Q: What does Slack's formula on r2SCAN's elastic constants give for Ag8SiS6 (No. 33)?
A: The lattice thermal conductivity at 300 K by Slack's formula is 0.1 W/(m K).
Experiment gives it a thermal conductivity of 0.28 W/(m K) (polycrystal, 303 K, laser flash with calculated heat capacity).